We ran the study of adsorption in the RPA (on RPBE's orbitals and structures) on Rh$_3$TiZr$_2$(001) surface in Immm and found that its E$_{top}$ − E$_{other}$ for CO (RPA, most favorable other site) is 0.21 eV.
We ran r²SCAN on beta-CuCNS in R3m (-3% biaxial strain in the (10-10) plane, other dimensions held) and found that its calculated minimum direct band gap is 2.538 eV. Measurements on CuCNS (rhombohedral beta-CuCNS, R3m) find a smallest direct gap of 3.84 eV (film, UV-vis absorption).
When Au$_3$F$_8$ in P2$_1$/c is calculated with r2SCAN+rVV10, the elastic shear modulus is 12.8 GPa, the elastic modulus (E) is 33.9 GPa, the lateral contraction ratio ν is 0.33, the volumetric mass density is 8.01 g/cc, the bulk modulus (K) is 31.1 GPa and the Ranganathan–Ostoja-Starzewski anisotropy index is 2.0.
We ran r²SCAN on ZnRhTiMg in P4mm and found that its orbital-resolved DOS at E$_F$ for Ti 3d (eV⁻¹ per Ti atom) is 1.36, its orbital-resolved DOS at E$_F$ for Rh 4d (eV⁻¹ per Rh atom) is 0.26 and its orbital-resolved DOS at E$_F$ for Zn 3d (eV⁻¹ per Zn atom) is 0.020.
When C$_{13}$H$_{17}$ClN$_4$O in P$\bar{1}$ is calculated with r2SCAN+rVV10, the m$_e$* (DOS) is 8.1 m_0, the effective conduction band density of states (300 K) is 5.8e+20 per cm³, the energy separation to the next conduction band is 0.04 eV, the m$_{dh}$* is 18 m_0, the effective density of states in the valence band at 300 K is 1.9e+21 per cm³ and the energy separation between the two highest valence bands is 0.00 eV.
When NbCrMnO$_6$ in P4$_2$nm is calculated with r2SCAN+U, the average volume per atom is 10.3 Å³/atom.
We ran r2SCAN+rVV10 shifted to the HSE06 gap on TmPaSe4 in C2/m (remark: 4f levels left out) and found that its calculated absorption onset relative to the band gap is 0.34 eV, its photon energy at which the direct absorption coefficient reaches 10 μm⁻¹ is 2.80 eV, its direct absorption coefficient at 589 nm is 0.010 per μm and its limiting efficiency of a 0.5-micrometre-thick solar cell based on the direct absorption spectrum is 14.6 %.
We ran HSE06 on Zn$_3$GaCu$_2$ in P$\bar{4}$m2 (on the lattice of Cu2GaAl3) and found that its DOS within ~0.2 eV of E$_F$ is 0.288 states/eV per atom.
We ran HSE06 on Ti$_9$La$_4$Si$_4$O$_{30}$ in C2/m and found that its calculated spin-resolved band gap (one channel) is 4.63 eV.
When IrCsSe$_2$ in R3m is calculated with PBEsol on HSE06 bands + spin-orbit coupling, the directionally averaged electron mobility at 300 K is 135.2 cm² V⁻¹ s⁻¹, the electron mobility (⊥ c, 300 K) is 168.5 cm² V⁻¹ s⁻¹, the mobility of electrons parallel to the c axis at T = 300 K is 68.42 cm² V⁻¹ s⁻¹, the 300 K hole mobility μ$_p$, avg. over crystal directions is 20.95 cm² V⁻¹ s⁻¹, the hole mobility perpendicular to the c axis at 300 K is 27.38 cm² V⁻¹ s⁻¹ and the μ$_h$ (∥ c, 300 K) is 8.095 cm² V⁻¹ s⁻¹.
When Ag$_5$Si$_2$Te$_7$ in C2 is calculated with r2SCAN+rVV10, the orbital-resolved DOS at E$_F$ for Ag 4d (eV⁻¹ per Ag atom) is 0.21, the orbital-resolved DOS at E$_F$ for Si 3p (eV⁻¹ per Si atom) is 0.037, the orbital-resolved DOS at E$_F$ for Te 5s (eV⁻¹ per Te atom) is 0.004 and the orbital-resolved DOS at E$_F$ for Te 5p (eV⁻¹ per Te atom) is 0.69.
We ran r2SCAN+rVV10 on ScLi$_2$RbCl$_6$ in R$\bar{3}$ and found that its ab-plane effective electron mass is 6.3 m_0.
We ran r²SCAN on Sn$_4$Pt$_3$MgSr$_2$ in P$\bar{4}$m2 and found that its ΔH$_f$ is -0.77 eV/atom.
We ran PET-MAD-S 1.6 (machine-learned potential) on Sn$_4$ScZrY$_2$ in Cm and found that its average volume per atom is 25.5 Å³/atom.
We ran r²SCAN on Lu$_2$Si$_2$O$_7$ in P4$_3$2$_1$2 (remark: signs depend on the cell's orientation) and found that its d$_{14}$ is 1.4 pC/N.
When TlKGe$_2$Cl$_6$ in C2/c is calculated with r2SCAN+rVV10, the V$_{zz}$(Ge) is -10.2 ×10²¹ V/m², the electric field gradient asymmetry η at the germanium nucleus is 0.34, the magnitude of C$_Q$(Ge) is 48.4 MHz and the highest ν$_{NQR}$(Ge) is 7.99 MHz.